Calculations on p-type carriers in matlockite-type samarium oxychloride with r2SCAN with spin–orbit coupling yield a Seebeck coefficient α for a doping density of 1e+18/cm³ at 300 K of 688 uV/K, a Seebeck coefficient α for a doping density of 1e+19/cm³ at 300 K of 492 uV/K, a Seebeck coefficient α for a doping density of 1e+20/cm³ at 300 K of 310 uV/K and a Seebeck coefficient α for a doping density of 1e+21/cm³ at 300 K of 163 uV/K.
With r2SCAN+U, we obtain for FeIn2O4 (space group I4_1/amd) (temp. 300 K) a cubic force at classical thermal amplitudes (% of harmonic) of 18, a four-phonon share of heat-carrying phonon scattering in per cent of 9 and a percent of lattice heat conduction due to interband phonon tunneling of 4.
Calculations on Ti3Ge (space group Pmmn) with r2SCAN yield a volumetric mass density of 5.61 g/cm3.
Calculations on GdI2Cl (space group C2/m) with r2SCAN+rVV10 yield an E above hull of 38 meV per atom, an atomization energy per atom of 4.05 eV/atom, a volumetric mass density of 4.55 g/cm3 and a formation energy E_f calculated with spin–orbit coupling (SOC) of -1.910 eV/atom.
With r2SCAN, we obtain for the (110) facet of tetragonal copper chromite (space group I4_1/amd) (outermost layer a half layer of Cu, subsurface 2 O, from the bulk band edges) a surface ionization potential of 5.05 eV.
Calculations on the (011) surface of NaLi3Nb8O22 (space group P1) with r2SCAN (remark: perhaps lowered by a distortion) yield a surface energy of 0.89 J/m².
Calculations on Y2ScGa9 (space group P4/mmm) with r2SCAN yield an atomic volume of 18.4 Å^3/atom.
With r2SCAN with HSE06 band edges, we obtain for a S antisite on the Zn site in Y2ZnS4 (space group Pnma) a ZPL energy for electron capture by the -1 charge state of 1.95 eV, a lattice relaxation energy for electron capture by the -1 charge state of 0.72 eV, a mean phonon energy Eph for capture of an electron by the -1 charge state of 25 meV, a S (Huang–Rhys, lower bound) for e⁻ capture at q = -1 of 29.5, a classical electron capture barrier ΔEb (initial charge -1) of 0.52 eV and an emission peak energy for radiative electron capture in charge state -1 of 1.23 eV.
Calculations on Ba2SnAs2 (space group P2_1/c) with r2SCAN+rVV10 yield an elastic modulus c11 of 64.6 GPa, an elastic modulus c12 of 26.1 GPa, an elastic modulus c13 of 14.7 GPa, an elastic modulus c22 of 60.4 GPa, an elastic modulus c23 of 18.1 GPa and an elastic modulus c33 of 87.4 GPa.
With r2SCAN, we obtain for SrPtZn2Ga (space group Imm2) a hyperbolic bandwidth of 0.00 eV and a mean ε2 over 800–2500 nm (interband only, no Drude term) of 39.
Calculations on OsO2 (space group Pa-3) with HSE06 yield a theoretical band-gap energy of 0.00 eV.
With r2SCAN+rVV10, we obtain for HfP2Se6 (space group R3) an elastic modulus c15 of 2.6 GPa.
With r2SCAN+U, we obtain for Yb2Ti(BO3)2 (space group C2/m) an E above hull of 135 meV per atom, a volumetric mass density of 7.11 g/cm3 and a formation energy E_f calculated with spin–orbit coupling (SOC) of -2.927 eV/atom.
With r2SCAN, we obtain for CuAg2Au5 (space group I4/mmm) an elastic modulus c11 of 161 GPa, an elastic modulus c12 of 130 GPa, an elastic modulus c13 of 127 GPa, an elastic modulus c33 of 166 GPa, an elastic modulus c44 of 38.5 GPa and an elastic modulus c66 of 40.3 GPa.
With HSE06, we obtain for KAg2SbSe4 (space group I-42m) (remark: without LO-TO splitting) an ω_max(Γ) of 256 cm⁻¹.
Calculations on Mg hopping between interstitial positions in rutile titanium dioxide (charge state +2) with CCSD(T) embedded in RPA+ (remark: this method missed its lab check) yield a migration energy Em parallel to [0 0 1] of 0.34 eV.
With r2SCAN, we obtain for Zr2V3Si (space group P6_3/mmc) an electronic density of states at the Fermi level N(EF) of 0.63 per eV per atom.
With an estimate of Ce³⁺'s light (PBEsol ΔSCF and a learned potential's force constants, scaled to measurement), we obtain for LaMg2PN4 (space group I-42m) an estimated photon energy of 5d → 4f emission from trivalent cerium of 2.31 eV.
With r2SCAN, we obtain for YAg6Ge2 (space group P4/mmm) a nearest-neighbour Ge–Ge distance of 2.40 angstrom, an Ag–Ge nearest-neighbor distance of 2.64 angstrom, a nearest-neighbour Ag–Ag distance of 2.91 angstrom and an Y–Ge nearest-neighbor distance of 3.17 angstrom.
With r2SCAN, we obtain for the (10-10) surface of LaAlH6 (space group R-3m) (ending in H over 2 H and LaAl) a theoretical surface band gap of 2.70 eV.
With r2SCAN, we obtain for thortveitite-type magnesium pyroarsenate an elastic modulus c46 of -0.6 GPa.
Calculations on ScPdZnAl (space group F-43m) with r2SCAN yield an electronic density of states at the Fermi level N(EF) of 0.40 per eV per atom.
With r2SCAN, we obtain for RbAu(SO4)2 (space group P-1) a pressure coefficient of the band gap dE_g/dP of -7.6 meV/GPa, a theoretical slope of Eg versus the natural logarithm of volume of 0.16 eV, a theoretical dE_g^dir/d ln V of -0.09 eV and a bulk modulus under hydrostatic loading of 20.5 GPa.
With HSE06, we obtain for the (10-10) facet of MgCuAs (space group P6_3mc) (t_film = 17.7 Å) a theoretical band-gap energy of 0.00 eV.
With r2SCAN, we obtain for the (100) surface of SrAl4O7 (space group Pmn21) (ending in SrO over Al, from the bulk band edges) a surface ionization potential of 6.59 eV.
With r2SCAN+U, we obtain for RbTl2UI8 (space group P-1) a formation energy per atom of -0.95 eV/atom.
Calculations on ScZr2Mn9 (space group C2) with r2SCAN yield a N_3d(EF) of Sc in states/(eV·Sc atom) of 0.45, a N_4d(EF) of Zr in states/(eV·Zr atom) of 0.95 and a N_3d(EF) of Mn in states/(eV·Mn atom) of 0.44.
Calculations on TiNbRh2 (space group P4/mmm) with r2SCAN yield a real part ε1 of the complex permittivity for 633 nm light of -1.8 and an imaginary dielectric function ε2(633 nm) of 30.
With HSE06, we obtain for thulium oxide (Tm2O3) (space group Ia-3) a formation energy per atom of -3.80 eV/atom. When it is measured, the formation enthalpy is -1891.3 kJ/mol, or -3.9204 eV/atom.
With DD-RSH-CAM, we obtain for a Sn-on-In substitution in ZnInPS (space group R3m) (remark: further charges may be stable) an ε(0/+) − Ev of 1.94 eV and an Ec − ε(0/+) of 0.02 eV.
With PBEsol, we obtain for TaFeGe (space group P-62m) a lowest zone-centre optic mode frequency (negative when imaginary) of -71.04 cm⁻¹.
With r2SCAN, we obtain for Sc2Mn2Fe15 (space group R-3m) a shear modulus μ of 65 GPa and an elastic modulus of 168 GPa.